Calculations on PtSi (space group #186) with PBEsol yield an incompressibility of 107 GPa. Calculations on ZrNb3C4 (space group Pmmm) with PBEsol yield a ΔHf of -0.72 eV atom⁻¹. With r2SCAN, we obtain for CsPt2Ag (space group R-3m) a magnetization M of 0.00 μ_B/atom. Calculations on KMn4AsTe3 (space group Cmcm) with r2SCAN+rVV10 yield a mass per unit volume of 4.85 g/cm^3 and a cohesion energy of 3.48 eV atom⁻¹. Calculations on HfAs2Te3 (space group #36) with r2SCAN+rVV10 yield a calculated bandgap energy of 0.30 eV. With r2SCAN+rVV10, we obtain for the (331) Heusler Cu2ZrAl surface (space group #225) a surface energy per unit area of 2.16 J m-2. With PBEsol, we obtain for rock-salt CaO (under uniaxial strain of +1.6% in the [111] direction, other dimensions fixed) a calculated minimum direct band gap of 3.885 eV. In the lab, unstrained CaO (NaCl type, Fm-3m) shows a smallest direct gap of 6.88 eV (single crystal, 2 K, direct gap at X point). Calculations on corundum-type In2O3 (space group #167) ((0001)-plane biaxial strain: +3.6%) with PBE (remark: doubtful) yield a low-frequency dielectric constant of 17.0. Calculations on CsCo2S3 (space group Cmcm) with r2SCAN yield a mass per unit volume of 3.78 g/cm^3, a signed distance to the hull of all other phases (positive above) of 28 meV per atom, a cohesion energy of 3.90 eV atom⁻¹ and a N(EF) of 0.20 per eV per atom. With PBE, we obtain for AgCuAl2 (space group P3m1) a Fermi velocity averaged over the Fermi surface of 8.624 10⁵ m/s. With r2SCAN, we obtain for U4W2Co9B4 (space group #191) a highest magnetic moment on any atom of 1.44 μ_B, a μ_0M_s of 0.15 T, a modulus of the electron spin polarization P(EF) of 46 % and a min(E_non-FM) − EFM of -8.6 meV per magnetic atom. With DD-r2SCANH with spin-orbit coupling, we obtain for BaSrAl8Te14 (space group #6) a calculated bandgap energy of 2.49 eV. With r2SCAN+rVV10, we obtain for KMn2AsSe (space group #107) a m*_DOS,e of 2.17 m_e, an electron effective mass in the lightest direction of 1.37 m_e, a largest principal value of the conduction-band effective mass tensor of 1.49 m_e, a splitting between the lowest and next conduction bands at the conduction band minimum of 0.27 eV, a hole density-of-states effective mass of 1.63 m_e and a mh* along the lightest direction of 0.31 m_e. With r2SCAN+rVV10, we obtain for Cs2AgBr4 (space group I4/mmm) a mass per unit volume of 4.55 g/cm^3, a signed distance to the hull of all other phases (positive above) of 26 meV per atom, a cohesion energy of 2.87 eV atom⁻¹ and a N(EF) of 0.42 per eV per atom. Calculations on NaAgBi2Te4 (space group #10) with r2SCAN+rVV10 yield a mean atomic volume of 30.4 Å3/atom. With r2SCAN, we obtain for InGaAlP3 (space group Cm) a mean atomic volume of 22.0 Å3/atom. With HSE06, we obtain for Cd3AsI3 (space group #8) a calculated Eg (direct) of 1.74 eV. Calculations on D023 MgAg3 (space group #139) with PBEsol yield a ρph(300 K) along the most conductive axis of 3.02 μΩ cm, a resistivity anisotropy ρ_max/ρ_min of 1.77 and a ρ(300 K) for 8 nm × 8 nm wire of 13.7 μΩ cm. With PBEsol, we obtain for NaBiTi2O6 (space group #99) a low-frequency dielectric constant of 51.2. Experimentally, Bi0.5Na0.5TiO3 (alloy, rhombohedral perovskite, R3c) has a static permittivity of 525 (ceramic, at 1 MHz). Calculations on RuSb2Te (space group #2) with HSE06 yield a calculated bandgap energy of 0.57 eV. Experimentally, RuSb2Te (skutterudite, Im-3) has a band gap of 1.2 eV. Calculations on Y3PbC (space group #221) with rev-vdW-DF2 yield a density of states within about 0.2 eV of the Fermi energy of 0.455 states/eV per atom. Calculations on CsCu3Te2 (space group #12) with HSE06 yield a calculated Eg (direct) of 1.06 eV. Calculations on epsilon-CoSi (under 4.5 GPa pressure) with PET-OMAD-S (machine-learned potential) (remark: without LO-TO splitting) yield a highest phonon wavenumber at q = 0 (without LO–TO splitting) of 449 1/cm. Experimentally, CoSi (B20 cubic, P213) at ambient pressure has a highest zone-centre phonon of 423.4 cm⁻¹ (single crystal, 40 K, inelastic neutron scattering). With SevenNet-0 (machine-learned potential), we obtain for MgZnIn4S8 (space group #216) a transverse wave speed cT in a polycrystalline solid of 2.125 km s⁻¹ and an elastic Debye temperature θD of 252.0 K.